Calculations on BaNi2P2 in I4/mmm with r²SCAN yield an absorption of a small sphere in water (400 to 700 nm) of 25 μm²/μm³ and an absorption of a small sphere in water (700 to 1350 nm) of 13 μm²/μm³.
Calculations on the TmAu3 (1 0 0) surface in Pmmn (outermost layer TmAu3, subsurface TmAu3) with r²SCAN yield a tensile surface stress averaged over directions of 1.8 N/m.
With r2SCAN+U, we obtain for Ba2PrWO6 in C2/m an electron density of states mass of 1.7 m_e, an effective density of conduction states at 300 K of 5.4e+19 per cm³, a distance to the next conduction band of its spin of 0.15 eV, a hole mass of 3.1 m_e, a hole density of states mass of 3.9 m_e and an effective density of valence states at 300 K of 1.9e+20 per cm³.
With r²SCAN, we obtain for CsRb3Mg2Pb2 in Pm a nearest neighbours (Mg–Pb) of 2.83 Å, a nearest neighbours (Rb–Pb) of 3.95 Å, a nearest neighbours (Cs–Rb) of 3.99 Å and a nearest neighbours (Rb–Rb) of 4.01 Å.
Calculations on C8H12BrNO3 in P1 with r2SCAN+rVV10 yield a mean Bader basin volume (C) of 7.8 Å³, a mean Bader basin volume (H) of 6.3 Å³, a mean Bader basin volume (O) of 14.8 Å³, a mean Bader basin volume (N) of 9.4 Å³ and a mean Bader basin volume (Br) of 35.0 Å³.
Calculations on La3Pd3Ag in C2/m with r²SCAN yield a volume of 25 Å³ per atom.
With r2SCAN+rVV10, we obtain for AgHgTeI in R3m a volume of 35 Å³ per atom.
Calculations on Mg5InAl in P4/mmm with r²SCAN yield a formation energy of 0.0 eV per atom.
With SG4, we obtain for Ni2CuTeS5 in Cm a density of states within about 0.4 eV of the Fermi level of 0.561 states/eV per atom.
Calculations on CO2 in P42/mnm with PBEsol+D3 yield a shear modulus (Hill average) of 6.55 GPa, a Young's modulus (Hill average) of 16.72 GPa and a Poisson's ratio (Hill average) of 0.277. Experiment gives CO2 (Pa-3) a Poisson's ratio of 0.26 (80 K). Experiment gives CO2 (solid, Pa-3) a Young's modulus of 13.12 GPa (80 K).
With r2SCAN+rVV10, we obtain for amorphous Sn62In38 oxide (remark: a learned potential made the glass) a density of 6.74 g/cm³.
Calculations on Ir(111)/SrMg2N2(0001) with r2SCAN+rVV10 (remark: this method failed a lab check: work of separation) yield a work of separation of 1.81 J/m².
Calculations on In2SnSe in I-42d with r2SCAN+rVV10 yield a shear modulus of 16.9 GPa, a Young's modulus of 44.8 GPa, a Poisson ratio of 0.33, a density of 5.45 g/cm³, a hydrostatic bulk modulus of 42.7 GPa and a universal anisotropy index of 1.0.
With r2SCAN+rVV10, we obtain for NdBrF2 in R-3m a hole mass (in the ab plane) of 1.9 m_e.
With r2SCAN+rVV10, we obtain for MgNiSn in F-43m a density of 6.07 g/cm³, an energy above competing phases of 28 meV/atom, a cohesive energy of 3.63 eV/atom and a states at Fermi level of 0.50 per eV per atom.
Calculations on Ag2FeTeO6 in P21/c with r2SCAN+U yield a states at the Fermi level of 0.15 per eV per atom.
Calculations on Ni3Se4 in R-3m with r2SCAN+rVV10 yield a states at the Fermi level of 0.39 per eV per atom.
With r²SCAN, we obtain for SnIrSe in P21/c an elastic constant (C11) of 233 GPa, an elastic constant (C12) of 82.9 GPa, an elastic constant (C13) of 71.3 GPa, an elastic constant (C22) of 270 GPa, an elastic constant (C23) of 67.1 GPa and an elastic constant (C33) of 240 GPa.
Calculations on CdSn2ZnTe4 in C2/m with GGA-PBEsol yield a formation energy of -0.2 eV per atom.
With N12, we obtain for CsKPdH2 in R3m (in the unit cell of CsRbPdH2) a theoretical band gap of 2.0 eV.
Calculations on substitutional N on Ge or Si sites at the Si0.75Ge0.25/Si(110) interface (2D concentration of 1.19×10¹⁴ atoms per cm²) with r²SCAN (remark: another sort of site lies lower; the alloy is an ordered stand-in) yield a segregation energy (from the interior of Si) of -0.17 eV, a segregation energy (from the interior of Si0.75Ge0.25) of 0.04 eV, a partition energy (inside Si0.75Ge0.25 less inside Si) of -0.21 eV and a shift of the band offsets (Si0.75Ge0.25 less Si) of -0.01 eV.
Calculations on Ga2GeTe in I-42d with HSE yield a theoretical least direct gap of 1.13 eV, a theoretical band gap with spin-orbit coupling of 0.94 eV and a theoretical least direct gap with spin-orbit coupling of 0.94 eV.
With HSE06+D3, we obtain for a nanosheet of HfZr2S3Se3 in R3 (1-layer-thick film) a cleavage energy of 0.2 J/m².
With r2SCAN+rVV10 shifted to the HSE06 gap, we obtain for BaCaMnS3 in Cmcm a refractive index at long wavelengths of 2.22, an electronic permittivity of 4.92, a refractive index at 589 nm of 2.32, a birefringence at long wavelengths of 0.050, a birefringence at 589 nm of 0.068 and a Abbe number of 15.
Calculations on HfRu3Al2 in P4/mmm with r²SCAN yield a quadrupole coupling size (Al) of 1.71 MHz and a highest NQR line (Al) of 0.512 MHz.
With GGA-PBEsol, we obtain for Be2SiO4 in R-3 an isotropic shear modulus of 95.2 GPa, an isotropic Young's modulus of 243 GPa, an isotropic Poisson's ratio of 0.278, an elastic constant C11 of 314 GPa, an elastic constant C12 of 136 GPa and an elastic constant C13 of 90.3 GPa. Experiment gives it a shear modulus of 98.9 GPa (phenacite, single crystal, 298 K, isotropic average), a C11 of 341.9 GPa, a C12 of 148 GPa (phenacite, single crystal, 298 K) and a C13 of 136 GPa (phenacite, single crystal, 298 K).
Calculations on BiSb3 in R-3m with r²SCAN yield a density of 7.16 g/cm³, an energy above competing phases of 5 meV/atom, a cohesive energy of 2.48 eV/atom and a states at Fermi level of 0.078 per eV per atom.
Calculations on tetragonal ZrOS in P4/nmm (at 300 K) with r²SCAN yield a cubic forces at classical thermal displacements percent of harmonic of 11, a four phonon percent of heat carrying phonons scattering of 3 and a tunnelling percent of conductivity of 1.
With PET-OMAD-S (machine-learned potential), we obtain for α-AgGaO2 (+2% strain applied along the [11-20] axis) a lowest optical phonon at the zone centre (negative if imaginary) of 79.92 cm⁻¹.
With r²SCAN, we obtain for CaZr4(PO4)6 in R-3 an electron Frohlich coupling of 12.1, a hole Frohlich coupling of 7.20 and a mean longitudinal polar phonon of 76 meV.
Calculations on Fe2IrSi in Immm with r²SCAN yield an absorption of a small sphere in water (400 to 700 nm) of 14 μm²/μm³ and an absorption of a small sphere in water (700 to 1350 nm) of 5.4 μm²/μm³.
With r2SCAN+rVV10, we obtain for Co2MnSi(110)/cubic ZnS(110) (remark: this method failed a lab check: work of separation) a work of separation of 1.59 J/m².